According to lab measurements, TlBr (CsCl type, Pm-3m, Z = 1) has a unit cell volume of 63.52 Å³.
In the laboratory, Na5TbMo4O16 (I41/a, 104 atoms per cell, diffraction) shows a unit cell volume of 1491 Å³.
According to lab measurements, CsAuO (I4/mmm, 24 atoms per cell, diffraction) has a unit cell volume of 636.9 Å³.
According to lab measurements, Mn3ZnO7 (R-3, hexagonal axes, Z = 6, X-ray diffraction) has a unit cell volume of 702 Å³.
According to lab measurements, SnNSm3 (cubic antiperovskite, Pm-3m, 5 atoms per cell) has a unit cell volume of 116.5 Å³.
In the laboratory, SbClO (P21/c, 36 atoms per cell, diffraction) shows a unit cell volume of 815.8 Å³.
In the laboratory, PuTe (Fm-3m, 8 atoms per cell, 300 K) shows a unit cell volume of 232.7 Å³.
In the laboratory, YFe4P12 (Im-3, Z = 2) shows a unit cell volume of 472.7 Å³.